BiZrNbO6 (bismuth zirconium niobium oxide) in P-31c by DFT-HSE06 => ε_∞ 5.18, refractive index 2.28, double refraction 0.109, below-bandgap Fresnel reflectance 0.152, electronic dipole polarizability 17.3 Å³ per formula unit
Y3InO6 in R-3 by DFT-HSE06 => ε_∞ 3.61, refractive index 1.90, double refraction 0.020, below-bandgap Fresnel reflectance 0.096, electronic dipole polarizability 16.1 Å³ per formula unit
titanite-type AlCaFO4Si by DFT-HSE06 => ε_∞ 2.71, refractive index 1.65, double refraction 0.037, below-bandgap Fresnel reflectance 0.060, electronic dipole polarizability 7.46 Å³ per formula unit
HfZrO4 in P21/c by DFT-HSE06 => ε_∞ 4.22, refractive index 2.05, double refraction 0.117, below-bandgap Fresnel reflectance 0.119, electronic dipole polarizability 9.42 Å³ per formula unit
BaSm2ZnO5 (barium samarium zinc oxide) in Pnma by revPBE+D3 => ε_∞ 4.64
N2OTiZn2 in Cmc2_1 by DFT-r2SCAN => ε_∞ 5.87, phonon contribution to the static permittivity 6.68, refractive index 2.42, double refraction 0.282, below-bandgap Fresnel reflectance 0.173, electronic dipole polarizability 10.7 Å³ per formula unit
monoclinic BO3Y by DFT-HSE06 => ε_∞ 3.22, refractive index 1.79, double refraction 0.018, below-bandgap Fresnel reflectance 0.081, electronic dipole polarizability 5.52 Å³ per formula unit
Sr3HfV2O9 (strontium hafnium vanadium oxide) in C2 by r2SCAN+U and HSE06 => ε_∞ 4.90, phonon contribution to the static permittivity 44.8, refractive index 2.21, double refraction 0.043, below-bandgap Fresnel reflectance 0.143, electronic dipole polarizability 24.9 Å³ per formula unit
BrHOPb in Pnma by DFT-HSE06 => ε_∞ 4.47, refractive index 2.11, double refraction 0.068, below-bandgap Fresnel reflectance 0.128, electronic dipole polarizability 9.88 Å³ per formula unit
BeCdSi2P4 in I-4 by DFT-r2SCAN => ε_∞ 9.38, phonon contribution to the static permittivity 1.81, refractive index 3.06, double refraction 0.035, below-bandgap Fresnel reflectance 0.258, electronic dipole polarizability 26.6 Å³ per formula unit
cubic BaO3Sn by DFT-r2SCAN => ε_∞ 4.35, lowest optical phonon frequency ω_opt(Γ) 132 1/cm, maximum phonon frequency ω_max at Γ (with NAC) 710 1/cm, average polar-mode frequency ⟨ω⟩ 183 1/cm; vs expt.: electronic permittivity = 4.3 (cubic perovskite, single crystal, 300 K, spectroscopic ellipsometry)
Ba2BiCa2SbSe in I4mm by r2SCAN and r2SCAN+rVV10 => ε_∞ 9.20, phonon contribution to the static permittivity 25.8, refractive index 3.03, double refraction 0.204, below-bandgap Fresnel reflectance 0.254, electronic dipole polarizability 45.5 Å³ per formula unit
CsGaBr4 (cesium gallium bromide) in Pnma by DFT-HSE06 => ε_∞ 2.88, refractive index 1.70, double refraction 0.007, below-bandgap Fresnel reflectance 0.067, electronic dipole polarizability 20.2 Å³ per formula unit
Nd2PbSe8Si2 in C2/c by DFT-r2SCAN => ε_∞ 7.28
BaCaN4 (barium calcium nitride) in C2 by DFT-HSE06 => ε_∞ 8.47, refractive index 2.91, double refraction 0.692, below-bandgap Fresnel reflectance 0.239, electronic dipole polarizability 16.0 Å³ per formula unit
β-Ge3N4 by DFT-HSE06 => ε_∞ 4.54, refractive index 2.13, double refraction 0.035, below-bandgap Fresnel reflectance 0.130, electronic dipole polarizability 11.2 Å³ per formula unit; vs expt.: Ge3N4 (Fd-3m): refractive index = 2.4 (Brillouin scattering combined with laser ultrasonics)